Calculated properties

- berlinite (AlPO4) [P3121], at 300 K: DFT-r2SCAN frequency below which heat is carried (50%) 67 cm-1
- EuAl2Ge2 [P-3m1]: DFT-r2SCAN colour CIELAB (L*) 70, colour CIELAB (a*) 1, colour CIELAB (b*) -7, colour CIELAB (C*) 7
- SnHfS$_3$ [Pnma, #62], Sn on the S site, Wyck. 4c, x/a = 0.17, y/b = 0.25, z/c = 0.49: DFT-HSE06 (remark: further charges may be stable) transition level above valence band (+4/+3) 0.63 eV, transition level below conduction band (+4/+3) 1.04 eV, transition level above valence band (+3/+2) 0.67 eV, transition level below conduction band (+3/+2) 1.00 eV, transition level above valence band (+2/+1) 0.94 eV, transition level below conduction band (+2/+1) 0.73 eV
- Cr12P7 [P-6]: DFT-r2SCAN log moment slope with log volume 2.13, hydrostatic bulk modulus 99.1 GPa
- lithium hexahydridoplatinate(IV) [Fm$\bar{3}$m, #225], interstitial Pt, in equilibrium with the host's decomposition products: r2SCAN with HSE06 band edges (remark: further charges may be stable) formation energy with Fermi level at valence band top (charge -2) 9.01 eV
- Ir$_2$Li$_6$Ge [R$\bar{3}$m, #166]: DFT-r2SCAN resistivity times mean free path along worst axis 38.0 ×10⁻¹⁶ Ω m²
- Cu2O [Imma]: DFT-r2SCAN highest mode slope -1.0 cm-1/GPa, highest mode Gruneisen parameter -0.05, least Gruneisen parameter of modes from 50 cm-1 -2.8, bulk modulus 35 GPa [expt.: Cu2O (Pn-3m): bulk modulus 111.96 GPa (298 K, adiabatic)]
- burnt lime [Cmcm, #63]: DFT-r2SCAN volume 15 Å³/atom [expt.: CaO (Fm-3m): volume 13.91 Å³/atom (diffraction)]
- AgCoFeV [Pmmm, #47]: DFT-r2SCAN (remark: doubtful: it relaxed to a cell whose proportions differ from the given one's by over 8%) formation energy 0.3 eV/atom
- lanthanum oxycyanamide [P$\bar{3}$m1, #164], (10$\bar{1}$0) slab, outermost layer half a plane of CN$_2$, subsurface LaO, from the bulk band edges: DFT-HSE06 surface ionization energy 6.3 eV
- SnSrBa$_2$Se$_4$ [P2/m, #10]: r2SCAN+rVV10 nearest neighbours (Sn–Se) 3.11 Å, nearest neighbours (Sr–Se) 3.13 Å, nearest neighbours (Ba–Se) 3.25 Å
- Ag16Zn8SnSi7O32 [P1]: DFT-r2SCAN shear modulus 17 GPa, Young's modulus 50 GPa
- Al5Ge [Cmmm], neutral Ge-on-Al antisite (site 3 of 3), 36-atom cell: DFT (LDA) density of states within about 0.4 eV of the Fermi level 0.404 states/eV per atom
- Pd4CuAl [C2/m]: DFT-r2SCAN interband ε2 (3 eV) 9.7, interband ε2 (5 eV) 4.9
- ZnPdHfMg [F$\bar{4}$3m, #216]: DFT-r2SCAN states at the Fermi level 0.48 per eV per atom
- Zr$_4$CP$_2$N [P$\bar{3}$m1, #164]: DFT-r2SCAN interband ε2 (3 eV) 12, interband ε2 (5 eV) 8.8
- Ba2CaRuO6 [Fm-3m], (110) surface, ending in 2 O over Ba2CaRuO2: DFT-r2SCAN moment within spheres of topmost atoms (Ru) 0.65 μB
- SnAuCa [Imm2, #44]: DFT-r2SCAN plasma frequency 3.49 eV, rms Fermi velocity 5.66 ×10⁵ m/s, resistivity times mean free path 26.2 ×10⁻¹⁶ Ω m², lowest plasma frequency 3.25 eV, highest plasma frequency 3.79 eV, resistivity times mean free path along best axis 17.3 ×10⁻¹⁶ Ω m²
- Cd$_7$Zn$_2$OHSe$_2$S$_6$Cl [Cmc2$_1$, #36]: HSE06+D3 calculated band gap 2.0 eV
- Sc2InS, (11-20) film, about 9 Å thick (on the ordered crystal's own axes): MS-PBEl density of states within about 0.2 eV of the Fermi level 0.691 states/eV per atom
- Ga$_2$BaO$_3$S [Imm2, #44], hole carriers: HSE06+SOC (remark: The holes are so heavy that they may hop rather than move in bands, which the calculation assumes) Seebeck coefficient at 600 K (doping 1e+18 per cm³) 771 μV/K, Seebeck coefficient at 600 K (doping 1e+19 per cm³) 572 μV/K, Seebeck coefficient at 600 K (doping 1e+20 per cm³) 373 μV/K, Seebeck coefficient at 600 K (doping 1e+21 per cm³) 169 μV/K
- Mg2HgCdSe4 [I-42m]: DD-r2SCANH with spin-orbit coupling calculated band gap 2.3 eV
- NaSr3Ti2V2N8 [P4mm]: DFT-r2SCAN density 4.45 g/cm³, energy above competing phases 61 meV/atom, cohesive energy 5.32 eV/atom
- pyrochlore Mo$_2$Y$_2$O$_7$, under 15 GPa pressure: DFT-r2SCAN lattice constant a 10.05 Å, density 6.297 g/cm³, mean distance to the nearest neighbour 2.042 Å, shortest distance from O to its first shell of neighbours 1.991 Å, longest distance from O to its first shell of neighbours 2.177 Å, change in volume -6.329 % [expt.: Mo2Y2O7 (cubic pyrochlore, Fd-3m) at ambient pressure: a = 10.23 Å (powder, diffraction refinement)]